## AgGeO3 (Pmma)
r²SCAN+rVV10 results
bulk-to-shear modulus ratio: 1.70
speed of longitudinal sound waves: 3.89 km s⁻¹
transverse elastic wave velocity v_t: 2.23 km s⁻¹
v_m: 2.48 km s⁻¹
T_D: 316 K
amorphous limit of the lattice thermal conductivity: 0.85 W/(m K)

## 2H-niobium(IV) telluride
r²SCAN+rVV10 results
mean atomic volume: 27.4 A^3/atom
experiment: NbTe2 (C2/m): volume 26.20 Å³/atom (diffraction)

## SrRh2Ga2 (I4/mmm)
DFT (r2SCAN) results
density of electronic states at ε_F: 0.26 per eV per atom

## NbSiTi (I4/mmm)
MS0 results
mean atomic volume: 15.7 A^3/atom

## GaO4ScZn (Imma)
DFT (LDA) results
remark: doubtful: it includes the strain energy of another functional's geometry
formation energy from the elements: -2.68 eV atom⁻¹

## fluorite-type cobalt disilicide
DFT (r2SCAN) results
mean Co on-site force constant: 244 N/m
mean Si on-site force constant: 174 N/m

## SiC2N4 (Pn-3m)
evGW@r²SCAN results
remark: doubtful: the step to a band edge, which was taken from another method's bands, may not hold here
calculated smallest direct gap: 7.013 eV

## Hf7O16Ti (P-1)
DFT (r2SCAN) results
mean atomic volume: 11.3 A^3/atom